First-principles data

GGA-PBE predicts that Zr2CS MAX phase in P63/mmc has an average volume per atom of 15.5 A^3/atom. Experiment gives it a volume of 15.12 Å³/atom (diffraction).